Simulation summary

Within r2SCAN, at 300 K with vibrations, zinc-blende AlP (F-43m) is found to have an equilibrium volume at 300 K (r2SCAN + phonons) of 20.69 Å³ per atom.

Within r2SCAN, a (211)-oriented surface of A15 GeMo3 (top layer Mo, then MoGe) is found to have a directionally averaged tensile surface stress of 3.5 N/m.

Within r2SCAN, AgMgPdSc (F-43m) is found to have a Drude plasma frequency of 6.21 eV, an rms band velocity at the Fermi level of 6.55 ×10⁵ m/s and a ρ0λ product of 8.91 ×10⁻¹⁶ Ω m².

AlCsO2 (I-42d) (lattice parameters set to RbAlO2 values) was studied in LDA, where its calculated Eg equals 5.3 eV.

ahlfeldite (NiSeO3·2H2O) was studied in r2SCAN+U, where its 1D u_rms(Ni) at 0 K equals 0.042 Å, its 1D u_rms(H) at 0 K equals 0.135 Å, its 1D u_rms(Se) at 0 K equals 0.039 Å and its 1D u_rms(O) at 0 K equals 0.064 Å.

Hf2GeSb (R3m) was studied in r2SCAN, where its volume-normalised absorption cross-section of a small spherical particle in water over 400–700 nm equals 11 μm²/μm³ and its volume-normalised absorption cross-section of a small spherical particle in water over 700–1350 nm equals 4.8 μm²/μm³.

Within r2SCAN with HSE06 band edges, the Ga vacancy in ordered Ga0.5Al0.5P (I-42d) (under the most favorable growth conditions for the defect) (remark: further charges may be stable) is found to have an E_f(q = +3, EF = E_VBM) of 1.50 eV, an E_f(q = +2, EF = E_VBM) of 2.13 eV, an E_f(q = +1, EF = E_VBM) of 2.62 eV, an E_f(q = 0, EF = E_VBM) of 4.14 eV, an E_f(q = -1, EF = E_VBM) of 4.68 eV and an E_f(q = -2, EF = E_VBM) of 5.84 eV.

Within r2SCAN, Al4Fe3 (C2/m) is found to have a N(EF) of 0.28 per eV per atom.

Li3NbO4 (100) [I-43m]/BaTiO3 (100) [Amm2] was studied in r2SCAN+rVV10 with HSE06 band edges, where its valence band offset (Li3NbO4 relative to BaTiO3) equals -0.181 eV and its conduction band offset (Li3NbO4 relative to BaTiO3) equals 1.79 eV.

N3TaTi2 (R32) was studied in PBEsol, where its stiffness matrix element C33 equals 801.5 GPa, its stiffness matrix element C44 equals 156.9 GPa, its direction-averaged Drude plasma frequency equals 4.475 eV, its unscreened plasma energy in the basal plane equals 4.818 eV, its ħω_p,c equals 3.696 eV and its directionally averaged resistivity–mean free path product equals 8.659 10⁻¹⁶ Ω m².

Valence-band holes in CaPO3F·2H2O (P-1) was studied in HSE06 with spin–orbit coupling (remark: The holes are so heavy that they may hop rather than move in bands, which the calculation assumes), where its Seebeck coefficient α for a doping density of 1e+18/cm³ at 900 K equals 814 μV K⁻¹, its Seebeck coefficient α for a doping density of 1e+19/cm³ at 900 K equals 616 μV K⁻¹, its Seebeck coefficient α for a doping density of 1e+20/cm³ at 900 K equals 417 μV K⁻¹ and its Seebeck coefficient α for a doping density of 1e+21/cm³ at 900 K equals 216 μV K⁻¹.

Within r2SCAN, Sr5CaMg6 (Immm) is found to have an elastic modulus c11 of 46.8 GPa, an elastic modulus c12 of 16.6 GPa, an elastic modulus c13 of 1.2 GPa, an elastic modulus c22 of 29.4 GPa, an elastic modulus c23 of 17.8 GPa and an elastic modulus c33 of 45.3 GPa.

Within HSE06, Cu as an interstitial at the interface of TiSi(111) on Si(001) (1.12×10¹⁴ per cm²) (remark: another sort of site lies lower; a nearly equal site gives another shift; an idealized interface; the same calculation in r2SCAN failed its lab check) is found to have an energy difference, interstitial in the Si interior minus principal interface site of 1.62 eV, an energy of an interstitial at the interface relative to the main interface site of 0.00 eV, an energy of the substitutional solute in the first atomic layer on the Si side, relative to the primary interface site of -0.15 eV and an energy change on moving from the main interface site to an interstitial site in the interior of TiSi of 2.34 eV.

Within revPBE, Cu2S4SiZn (Pmn21) is found to have a cell volume per atom of 19 Å³ per atom. In experiments on Cu2S4SiZn (Pmn21), the volume is 18.26 Å³/atom (296 K, diffraction).

Within r2SCAN, Co5InTi4 (P4/mmm) is found to have a N(EF) of 0.44 per eV per atom.

H2HfSe (R3m) was studied in vdW-DF2, where its cell volume per atom equals 13 Å³ per atom.